Sn2ClF7 (space group P4mm) was studied in r2SCAN+rVV10, harmonic, at constant volume, where its harmonic phonon specific heat C_ph at 298 K using the r2SCAN functional equals 210 J/(mol K). Al₃PSb₂ (space group P3m1, No. 156) was studied in PBEsol, where its lowest zone-center optical phonon frequency (negative if imaginary) equals 44.26 cm-1, its α_V/3 (300 K) equals 3.449 10⁻⁶/K, its in-plane (⊥ c) coefficient of linear thermal expansion at 300 K equals 3.879 10⁻⁶/K, its linear thermal expansion coefficient parallel to the c axis at 300 K equals 2.588 10⁻⁶/K, its overall Grueneisen parameter (T = 300 K) equals 0.444 and its Cp (300 K) equals 133.68 J/(mol K). delta-TiN (P = 10 GPa) was studied in PBEsol, where its α_V/3 (300 K) equals 5.511 10⁻⁶/K, its overall Grueneisen parameter (T = 300 K) equals 1.723, its Cp (300 K) equals 36.10 J/(mol K) and its 298.15 K entropy equals 27.84 J/(mol K). Measurements on TiN (Fm-3m) at ambient pressure find a linear thermal expansion coefficient of 9.4 10⁻⁶/K (mean coefficient), a heat capacity of 8.9 cal/(mol K) (298 K) and a standard entropy of 7.24 cal/(mol K) (298 K, nonstoichiometric compound). Al₃GaAs₄ (space group P-43m, No. 215) was studied in PBEsol, where its α_V/3 (300 K) equals 4.416 10⁻⁶/K, its overall Grueneisen parameter (T = 300 K) equals 0.585, its Cp (300 K) equals 179.36 J/(mol K) and its 298.15 K entropy equals 232.32 J/(mol K). Within PET-OMAD-S (machine-learned potential), Hf2TaC2N (space group P-3m1) is found to have a lowest zone-center optical phonon frequency (negative if imaginary) of 109.3 cm-1, an α_V/3 (300 K) of 5.546 10⁻⁶/K, an in-plane (⊥ c) coefficient of linear thermal expansion at 300 K of 5.534 10⁻⁶/K, a linear thermal expansion coefficient parallel to the c axis at 300 K of 5.569 10⁻⁶/K, an overall Grueneisen parameter (T = 300 K) of 1.610 and a Cp (300 K) of 113.64 J/(mol K). Within PBEsol, calcite LuBO3 (space group R-3c) is found to have a lowest zone-center optical phonon frequency (negative if imaginary) of 97.53 cm-1, an α_V/3 (300 K) of 2.217 10⁻⁶/K, an overall Grueneisen parameter (T = 300 K) of 0.405, a Cp (300 K) of 82.50 J/(mol K) and a 298.15 K entropy of 90.25 J/(mol K). Measurements on it find a linear thermal expansion coefficient of -0.33 10⁻⁶/K (in the basal plane, 293 K, high-temperature powder XRD). cubic Laves phase LuAl₂ (space group Fd-3m, No. 227) was studied in PBEsol, where its lowest zone-center optical phonon frequency (negative if imaginary) equals 110.2 cm-1, its α_V/3 (300 K) equals 11.64 10⁻⁶/K, its overall Grueneisen parameter (T = 300 K) equals 1.515, its Cp (300 K) equals 70.71 J/(mol K) and its 298.15 K entropy equals 91.14 J/(mol K). Within self-consistent phonons (a learned potential corrected by PBEsol, on DFT's structure as the potential relaxed it when warm), Ba2NF (space group R-3m) (temperature: 300) is found to have a vibrational entropy at 300 K (SCPH, PBEsol-corrected ML potential) of 153.2 J/(mol K) and a SCPH phonon stabilisation temperature with an interatomic potential corrected to PBEsol of 0.0 K. Within PBEsol, rock-salt MgS (space group Fm-3m, No. 225) (P = 5 GPa) is found to have an α_V/3 (300 K) of 11.16 10⁻⁶/K, an overall Grueneisen parameter (T = 300 K) of 1.488, a Cp (300 K) of 44.72 J/(mol K) and a 298.15 K entropy of 46.60 J/(mol K). Measurements on MgS (Fm-3m) at ambient pressure find a heat capacity of 45.6 J/(mol K) (298.15 K, evaluated compilation) and a standard entropy of 50.3 J/(mol K) (298.15 K, evaluated compilation). Measurements on MgS (cubic, Fm-3m) at ambient pressure find a linear thermal expansion coefficient of 14.6 10⁻⁶/K. Within PBEsol+DMFT at 600 K with a fixed double counting, AgV₂S₄ (space group C2/m, No. 12) (double counting: fixed, kelvin: 600) is found to have a share of the density of states projected onto magnetic ions at the poorer gap edge in dynamical mean-field theory (0 if there is no gap or a wide band sets it) of 0.0 % and an electronic heat capacity coefficient by DMFT of 36.4 mJ/(mol K²). Within PBEsol, quasi-harmonic to first order, at constant pressure, with the electrons' part, if any, KLaO₂ (space group Fd-3m, No. 227) is found to have a C_p at 300 K (PBEsol) of 92.0 J/(mol K). V₃As₄O₁₅ (space group Cm, No. 8) was studied in a learned potential, harmonic, at constant volume, on a structure that the potential relaxed and DFT didn't, where its harmonic heat capacity at 298 K by a learned potential equals 381 J/(mol K). Within PET-OMAD-S (machine-learned potential), Al4SbP3 (space group P-43m) is found to have an α_V/3 (300 K) of 3.341 10⁻⁶/K, an overall Grueneisen parameter (T = 300 K) of 0.459, a Cp (300 K) of 171.20 J/(mol K) and a 298.15 K entropy of 197.20 J/(mol K). face-centered cubic Pd (P = 2 GPa) was studied in PET-OMAD-S (machine-learned potential), where its α_V/3 (300 K) equals 11.06 10⁻⁶/K, its overall Grueneisen parameter (T = 300 K) equals 2.598, its Cp (300 K) equals 24.38 J/(mol K) and its 298.15 K entropy equals 34.98 J/(mol K). Experimentally, Pd (Fm-3m) at ambient pressure has a linear thermal expansion coefficient of 11.7 10⁻⁶/K (99.5% pure), a heat capacity of 26 J/(mol K) (298.15 K, evaluated compilation) and a standard entropy of 8.9 cal/(mol K) (298 K). Experimentally, Pd (fcc, Fm-3m) at ambient pressure has a Grüneisen parameter of 2.18. Ra2SnO4 (space group I4/mmm) was studied in PBEsol, harmonic, where its edge ratio ν_high/ν_low of the lowest-frequency vibrational band gap calculated with PBEsol (1 if no gap opens) equals 1.06, its phonon zero-point energy (ZPE) with the PBEsol functional equals 45.4 meV atom⁻¹, its phonon entropy at 298 K calculated with the PBEsol functional equals 203.0 J/(mol K) and its constant-volume heat capacity at 298 K (PBEsol, harmonic approximation) equals 151.2 J/(mol K). Within PBE, rock-salt ZrC (space group Fm-3m) is found to have an α_V/3 (300 K) of 5.900 10⁻⁶/K, an overall Grueneisen parameter (T = 300 K) of 1.624, a Cp (300 K) of 38.52 J/(mol K) and a 298.15 K entropy of 34.28 J/(mol K). In experiments on it, the linear thermal expansion coefficient is 6.66 10⁻⁶/K (cubic), the heat capacity is 9.13 cal/(mol K) (298.15 K) and the standard entropy is 7.96 cal/(mol K) (single crystal, 298.15 K). LaRhGe (space group I4₁md, No. 109) (temperature: 300) was studied in self-consistent phonons (a learned potential corrected by PBEsol, on DFT's structure as the potential relaxed it when warm), where its vibrational entropy at 300 K (SCPH, PBEsol-corrected ML potential) equals 127.8 J/(mol K) and its SCPH phonon stabilisation temperature with an interatomic potential corrected to PBEsol equals 0.0 K. Ni₃PbBiS₂ (space group R-3m, No. 166) was studied in PBEsol, harmonic, where its edge ratio ν_high/ν_low of the lowest-frequency vibrational band gap calculated with PBEsol (1 if no gap opens) equals 1.6, its phonon zero-point energy (ZPE) with the PBEsol functional equals 31.3 meV atom⁻¹ and its phonon entropy at 298 K calculated with the PBEsol functional equals 256.9 J/(mol K). Ruddlesden-Popper Sr₂TiO₄ (space group I4/mmm, No. 139) was studied in a learned potential, harmonic, at constant volume, on a structure that the potential relaxed and DFT didn't, where its harmonic heat capacity at 298 K by a learned potential equals 142.1 J/(mol K). Measurements on Sr2TiO4 (I4/mmm) find a heat capacity of 143.6 J/(mol K) (298.16 K). LiAlF₄ (space group P2₁/c, No. 14) was studied in a learned potential, harmonic, on a structure that the potential relaxed and DFT didn't, where its upper edge divided by lower edge of the lowest-frequency gap in the phonon spectrum computed with a machine-learning force field (1 without a gap) equals 1, its zero-point vibrational energy (ZPVE) from a machine-learning interatomic potential equals 68.9 meV atom⁻¹ and its MLIP vibrational entropy S_vib at 298 K equals 101.4 J/(mol K). Within r2SCAN, harmonic, at constant volume, SrCaSi (space group Pnma, No. 62) is found to have a harmonic phonon specific heat C_ph at 298 K using the r2SCAN functional of 71.1 J/(mol K). Li4MgNi3O8 (space group R-3m) (double counting: following, kelvin: 600) was studied in PBEsol+DMFT at 600 K, where its share of the density of states projected onto magnetic ions at the poorer gap edge in dynamical mean-field theory (0 if there is no gap or a wide band sets it) equals 0.0 % and its electronic heat capacity coefficient by DMFT equals 48 mJ/(mol K²). Within PET-OMAD-S (machine-learned potential), SrZn₅ (space group P6/mmm, No. 191) is found to have a 298.15 K entropy of 240.36 J/(mol K). Within PBEsol, zinc-blende BeS (space group F-43m, No. 216) is found to have an α_V/3 (300 K) of 5.790 10⁻⁶/K, an overall Grueneisen parameter (T = 300 K) of 0.800, a Cp (300 K) of 36.14 J/(mol K) and a 298.15 K entropy of 30.10 J/(mol K). In experiments on BeS (F-43m), the heat capacity is 34.1 J/(mol K) (298 K) and the standard entropy is 8.4 cal/(mol K) (298 K). Within PBEsol, quasi-harmonic to first order, at constant pressure, with the electrons' part, if any, La₃HfBi₅ (space group P6₃/mcm, No. 193) is found to have a C_p at 300 K (PBEsol) of 227.7 J/(mol K). AlB2-type VB₂ (P = 15 GPa) was studied in PBEsol, where its lowest zone-center optical phonon frequency (negative if imaginary) equals 524.0 cm-1, its α_V/3 (300 K) equals 4.260 10⁻⁶/K, its in-plane (⊥ c) coefficient of linear thermal expansion at 300 K equals 2.716 10⁻⁶/K, its linear thermal expansion coefficient parallel to the c axis at 300 K equals 7.349 10⁻⁶/K, its overall Grueneisen parameter (T = 300 K) equals 1.393 and its Cp (300 K) equals 43.20 J/(mol K). Measurements on VB2 (P6/mmm) at ambient pressure find a linear thermal expansion coefficient of 7.6 10⁻⁶/K (300 to 1300 K), a linear thermal expansion coefficient of 4.7 10⁻⁶/K (in the basal plane, 300 K, high-temperature X-ray powder diffraction) and a heat capacity of 46.98 J/(mol K) (298 K). CaCu₂Si₂ (space group I4/mmm, No. 139) was studied in PET-OMAD-S (machine-learned potential), where its lowest zone-center optical phonon frequency (negative if imaginary) equals 120.6 cm-1, its α_V/3 (300 K) equals 14.09 10⁻⁶/K, its overall Grueneisen parameter (T = 300 K) equals 1.698, its Cp (300 K) equals 115.05 J/(mol K) and its 298.15 K entropy equals 139.75 J/(mol K). Within PBEsol, InB2N3 (space group P3m1) is found to have a lowest zone-center optical phonon frequency (negative if imaginary) of 140.8 cm-1, an α_V/3 (300 K) of 6.978 10⁻⁶/K, an in-plane (⊥ c) coefficient of linear thermal expansion at 300 K of 10.60 10⁻⁶/K, an overall Grueneisen parameter (T = 300 K) of 1.680, a Cp (300 K) of 88.08 J/(mol K) and a 298.15 K entropy of 67.98 J/(mol K). Pb₂CdTe₃ (space group P-3m1, No. 164) was studied in PBEsol, where its lowest zone-center optical phonon frequency (negative if imaginary) equals 50.95 cm-1, its α_V/3 (300 K) equals 19.54 10⁻⁶/K, its overall Grueneisen parameter (T = 300 K) equals 2.159, its Cp (300 K) equals 153.60 J/(mol K) and its 298.15 K entropy equals 321.42 J/(mol K). Within r2SCAN, harmonic, AgInS₂ (space group R-3m, No. 166) (element: Ag) is found to have an upper-to-lower edge frequency ratio of the lowest phonon band gap (r2SCAN, 1 if no gap) of 1, a phonon zero-point energy computed with the r2SCAN functional of 27.4 meV atom⁻¹, a r2SCAN vibrational entropy at 298 K of 154.0 J/(mol K), a silver phonon band centre ω_av (r2SCAN) of 64 cm-1, a r²SCAN average force constant of silver of 29 N/m and a 1D u_rms(Ag) at 0 K (r2SCAN) of 0.0521 Å. NaNbO₂ (space group P-6m2, No. 187) was studied in PET-MAD, harmonic (on a structure that the potential relaxed and DFT didn't), where its upper edge divided by lower edge of the lowest-frequency gap in the phonon spectrum computed with a machine-learning force field (1 without a gap) equals 1.27, its zero-point vibrational energy (ZPVE) from a machine-learning interatomic potential equals 63.9 meV atom⁻¹, its MLIP vibrational entropy S_vib at 298 K equals 70.0 J/(mol K) and its harmonic heat capacity at 298 K by a learned potential equals 78.4 J/(mol K). Within PET-OMAD-S (machine-learned potential), θ-Al₂Cu (space group I4/mcm, No. 140) (P = 3 GPa) is found to have a lowest zone-center optical phonon frequency (negative if imaginary) of 140.2 cm-1, an α_V/3 (300 K) of 15.30 10⁻⁶/K, an in-plane (⊥ c) coefficient of linear thermal expansion at 300 K of 14.96 10⁻⁶/K, a linear thermal expansion coefficient parallel to the c axis at 300 K of 15.97 10⁻⁶/K, an overall Grueneisen parameter (T = 300 K) of 1.974 and a Cp (300 K) of 70.26 J/(mol K). Experiment gives Al2Cu (I4/mcm) at ambient pressure a linear thermal expansion coefficient of 16.1 10⁻⁶/K and a heat capacity of 73.56 J/(mol K) (290 to 373 K, mean over 17-100 C).